Simulation summary

| formula | space group | system | expt. | method | remark | result |
|---|---|---|---|---|---|---|
| ordered GeTe0.25Se0.75 | #31 | - | - | r2SCAN + spin-orbit coupling | The undoped crystal's own electrons and holes change the coefficient by 10 μV/K or more up to 10¹⁸ per cm³ at 600 K and up to 10¹⁹ at 900 K, and the second set's often at heavier doping and lower temperature too. Those values hang on the gap, and on giving electrons and holes the same relaxation time. r2SCAN usually makes a gap too narrow. HSE06 gives these bands a gap of 0.81 eV | undoped conductivity over relaxation time (c, 300 K) 5.2e-06 ×10¹⁸ per Ω m s; undoped conductivity over relaxation time (c, 600 K) 0.0087 ×10¹⁸ per Ω m s; undoped conductivity over relaxation time (c, 900 K) 0.16 ×10¹⁸ per Ω m s |
| Sc4Ir7Si6 | Im-3m | - | - | r²SCAN | - | unscreened plasma energy of free electrons 2.67 eV; sunlight absorbed by an opaque piece 55 %; daylight through a 10 nm film 20 %; mean interband ε2 from 800 to 2500 nm 9.2 |
| TeSe | #1 | - | - | r2SCAN+rVV10 | - | mean on site force constant (Te) 84 N/m; mean on site force constant (Se) 84 N/m |
| Y2MoC2 | #136 | - | - | r²SCAN | - | plasma frequency 2.12 eV; rms Fermi velocity 2.66 ×10⁵ m/s; resistivity times mean free path 30.8 ×10⁻¹⁶ Ω m²; lowest plasma frequency 1.93 eV; highest plasma frequency 2.21 eV; resistivity times mean free path along best axis 29.6 ×10⁻¹⁶ Ω m² |
| NiB | #63 | - | - | r²SCAN | - | percent change of axes for 1 percent of volume (a) 0.46; percent change of axes for 1 percent of volume (b) 0.24; percent change of axes for 1 percent of volume (c) 0.31 |
| PtNi | R-3m | - | Ni0.5Pt0.5 (alloy, Fm-3m): ordered moment = 0.28 μB (for Ni, magnetic diffuse neutron scattering) | GGA-PBEsol | - | density of states within about 0.2 eV of the Fermi level 1.461 states/eV per atom; mean Fermi velocity 3.385 10⁵ m/s; spin polarisation near the Fermi level -64.65 %; largest spin moment on one atom 0.794 μB |
| Mg3WN3 | #63 | - | - | r2SCAN + spin-orbit coupling | The undoped crystal's own electrons and holes change the coefficient by 10 μV/K or more up to 10²⁰ per cm³ at 300 K, up to 10²⁰ at 600 K and up to 10²¹ at 900 K, and the second set's often at heavier doping and lower temperature too. Those values, of which some even have their sign reversed, hang on the overlap, and on giving electrons and holes the same relaxation time. r2SCAN can close a real gap | undoped conductivity over relaxation time (a, 300 K) 4.8 ×10¹⁸ per Ω m s; undoped conductivity over relaxation time (a, 600 K) 4.7 ×10¹⁸ per Ω m s; undoped conductivity over relaxation time (a, 900 K) 4.5 ×10¹⁸ per Ω m s; undoped conductivity over relaxation time (b, 300 K) 5.8 ×10¹⁸ per Ω m s; undoped conductivity over relaxation time (b, 600 K) 5.5 ×10¹⁸ per Ω m s; undoped conductivity over relaxation time (b, 900 K) 5.4 ×10¹⁸ per Ω m s |
| ZrPdAgIn | #216 | - | - | r²SCAN | - | bulk modulus 134 GPa |
| CaIrGa | #62 | - | - | r²SCAN | - | interband ε2 (0.5 eV) 47; interband ε2 (0.75 eV) 33; interband ε2 (1 eV) 27; interband ε2 (1.25 eV) 26; interband ε2 (1.5 eV) 22; interband ε2 (2 eV) 24 |
| CaTlI3 | #11 | free-standing 2D crystal, number of layers: 3 | - | HISS+SOC | - | calculated band gap 3.81 eV |
| Hf6Ru5Rh | #71 | - | - | r²SCAN | - | mean Bader basin volume (Hf) 12.9 Å³; mean Bader basin volume (Ru) 20.9 Å³; mean Bader basin volume (Rh) 20.7 Å³ |
| B1 LiF | - | - | shear modulus = 45 GPa, Young's modulus = 116 GPa (cubic, 293 K, polycrystal average from single-crystal data), Poisson's ratio = 0.225, C11 = 113.97 GPa (NaCl type, single crystal, 298 K, adiabatic), C12 = 47.6 GPa (NaCl structure, single crystal, 298 K, adiabatic, ultrasonic) | r2SCAN0 | - | isotropic shear modulus 61.2 GPa; isotropic Young's modulus 147 GPa; isotropic Poisson's ratio 0.201; elastic constant C11 147 GPa; elastic constant C12 49.2 GPa; elastic constant C13 49.2 GPa |
| PtRu2O6 | P-3m1 | - | - | r²SCAN | - | net moment 0.00 μB per atom |
| KGaCr2O8 (001) | #12 | half a layer of K termination above O | - | r²SCAN | - | surface energy 0.30 J/m² |
| K2WO4 | #12 | p-type conduction | - | HSE06 + spin-orbit coupling | - | Seebeck coefficient at 900 K (doping 1e+18 per cm³) 794 μV/K; Seebeck coefficient at 900 K (doping 1e+19 per cm³) 596 μV/K; Seebeck coefficient at 900 K (doping 1e+20 per cm³) 398 μV/K; Seebeck coefficient at 900 K (doping 1e+21 per cm³) 206 μV/K |
| C12H26Br2CaN6O8 | #2 | - | - | r2SCAN+rVV10 | - | shear modulus 8.5 GPa; Young's modulus 22.0 GPa; Poisson ratio 0.29; density 1.81 g/cm³; hydrostatic bulk modulus 16.4 GPa; universal anisotropy index 2.5 |
| TaMnPd6 | #123 | - | - | r²SCAN | - | net moment 0.00 μB per atom |
| Pt(NH3)2(OH)Cl·H2O | #14 | - | - | r2SCAN+rVV10 | - | nearest neighbours (H–O) 0.98 Å; nearest neighbours (N–H) 1.02 Å; nearest neighbours (Pt–O) 2.01 Å; nearest neighbours (Pt–Cl) 2.31 Å |
| V4W4Mo | #139 | - | - | r²SCAN | - | plasma frequency 5.96 eV; rms Fermi velocity 5.05 ×10⁵ m/s; resistivity times mean free path 7.86 ×10⁻¹⁶ Ω m²; lowest plasma frequency 5.63 eV; highest plasma frequency 6.58 eV; resistivity times mean free path along best axis 6.48 ×10⁻¹⁶ Ω m² |
| BeCdGe2P4 | #82 | phosphorus-site oxygen | - | HSE | - | transition level above valence band (+1/0) 0.26 eV; transition level below conduction band (+1/0) 1.46 eV; transition level above valence band (0/-1) 0.68 eV; transition level below conduction band (0/-1) 1.03 eV |
| SiBr4 | I-42m | at 4 GPa | - | HSE06+D3 | - | lowest optical phonon at the zone centre (negative if imaginary) 67.46 cm⁻¹ |
| W2C | P-31m | - | - | r²SCAN | - | rms displacement along one axis at 0 K (W) 0.027 Å; rms displacement along one axis at 0 K (C) 0.049 Å |
| BiAlSe | P21/m | - | - | r2SCAN+rVV10 shifted to the HSE06 gap | - | refractive index at 589 nm (along b) 3.44; refractive index at 589 nm (at 43° from a) 3.48; refractive index at 589 nm (at 28° from c) 3.82 |
| Hf2ZrNi2 | #127 | - | - | r²SCAN | - | states at the Fermi level per eV per atom of its element (Hf 5d) 0.81; states at the Fermi level per eV per atom of its element (Zr 4d) 1.19; states at the Fermi level per eV per atom of its element (Ni 3d) 0.36 |